First-principles data

[HSE] Li4GaAl3O8 (R-3m): computed band gap = 7.47 eV
[r²SCAN] Th2N2Te (No. 139), at 300 K: median speed (heat carriers along the worst direction) = 1.5 km/s, median lifetime (heat carriers along the worst direction) = 21 ps
[r²SCAN] CuSc2NpO8 (No. 12): energy above hull = 109 meV/atom, cohesive energy = 5.90 eV/atom, density = 5.87 g/cm³, formation energy with spin-orbit coupling = -2.681 eV/atom
[r²SCAN] BaSrSnO4 (No. 63): volume = 15.7 Å³/atom
[r²SCAN] Ba2SbAs3P2 (No. 1): mean electron mass = 0.43 m_e
[r2SCAN+U] ScAlCr2O6 (No. 146), at 300 K: frequency below which heat is carried (50%) = 101 cm-1, frequency below which heat is carried (90%) = 246 cm-1
[r²SCAN] Th2Np2N7 (No. 227): mean electron mass = 11.00 m_e
[r²SCAN] RuGa on AlGaSb2(110): interface energy = 0.60 J/m²
[r2SCAN+rVV10] Ca2N–single-layer WSe2 interface: unrelaxed work of separation = 1.38 J/m², spacing = 2.69 Å, work function of the contact = 3.58 eV, change of vacuum level on adding the sheet = 0.650 eV
[r²SCAN] LiBaGdS3 (No. 63): mean spins with what they induce (Gd) = 7 μB
[r2SCAN+rVV10] Pd3Sn2Se2 (No. 166): volume = 20.0 Å³/atom
[HSE] 9R-barium metasilicate: computed smallest direct gap = 5.593 eV
[LDA] B5P2Bi2Sb (No. 160), -3.6% biaxial strain in the (11-20) plane: computed band gap = 0.00 eV
[r2SCAN's bands fitted to HSE06's (with spin-orbit coupling)] RbLaS4 (No. 125), temperature: 900, bands: hse06, carriers: holes, doping: 19: band gap of the bands used, in HSE06 with spin-orbit coupling = 2.31 eV
[r2SCAN with spin–orbit coupling] Li3VO4·6H2O (R3), holes (remark: The holes are so heavy that they may hop rather than move in bands, which the calculation assumes): Seebeck coefficient at 600 K (doping 1e+18 per cm³) = 874 μV/K, Seebeck coefficient at 600 K (doping 1e+19 per cm³) = 676 μV/K, Seebeck coefficient at 600 K (doping 1e+20 per cm³) = 478 μV/K, Seebeck coefficient at 600 K (doping 1e+21 per cm³) = 277 μV/K
[r2SCAN+U] NaFeV2O7 (No. 5): field gradient Vzz (Na) = 1.59 ×10²¹ V/m², field gradient's asymmetry (Na) = 0.50, quadrupole coupling size (Na) = 3.99 MHz, highest NQR line (Na) = 2.08 MHz, field gradient Vzz (Fe) = -1.56 ×10²¹ V/m², field gradient's asymmetry (Fe) = 0.20
[r²SCAN] CuPtGaO4 (No. 74): rms displacement along one axis at 0 K (Cu) = 0.050 Å, rms displacement along one axis at 0 K (Pt) = 0.025 Å, rms displacement along one axis at 0 K (Ga) = 0.036 Å, rms displacement along one axis at 0 K (O) = 0.050 Å
[r2SCAN+rVV10] amorphous Nb15.3Hf8.3Y6.4Zr1.9O68.2 (remark: a learned potential made the glass; this method failed its lab check; its conductivities tend to be low): Allen-Feldman thermal conductivity at 300 K = 0.815 W/(m K), thermal diffusivity at 300 K = 0.347 mm²/s
[r2SCAN+rVV10] hexagonal Ru(10-11)/tetragonal SrCu2O2(100) stack (remark: this method failed a lab check: work of separation): work of separation = 1.96 J/m²
[HSE] zinc-blende gallium antimonide (No. 216), missing gallium atom adjacent to zinc at the gallium position (VGa–ZnGa) (remark: shallow levels aren't counted): lowest stable charge = -4 e
[vdW-DF3-opt2] Fe2VSn (Fm-3m): volume = 13.2 Å³/atom; vs expt.: volume = 13.23 Å³/atom (diffraction)
[HSE] FrLiHgTe2 (I-4m2): density = 6.485 g/cm³, mean distance to the nearest neighbour = 3.110 Å, lattice constant a = 4.680 Å, lattice constant c = 16.04 Å, mean distance from the Te site to its 4 nearest neighbours = 2.875 Å
[r²SCAN] VIrAl2 (P4/mmm): electrons per atom (filled shells, V 3d) = 4.0, band centre from the Fermi level (filled shells, V 3d) = -1.69 eV, electrons per atom (filled shells, Ir 5d) = 8.2, band centre from the Fermi level (filled shells, Ir 5d) = -3.90 eV, electrons per atom (filled shells, Al 3p) = 2.2, band centre from the Fermi level (filled shells, Al 3p) = -4.44 eV
[r2SCAN+U] NiPtF6 (No. 148), at 300 K: lattice thermal conductivity (a) = 10 W/(m K), lattice thermal conductivity (b) = 10 W/(m K), lattice thermal conductivity (c) = 14 W/(m K)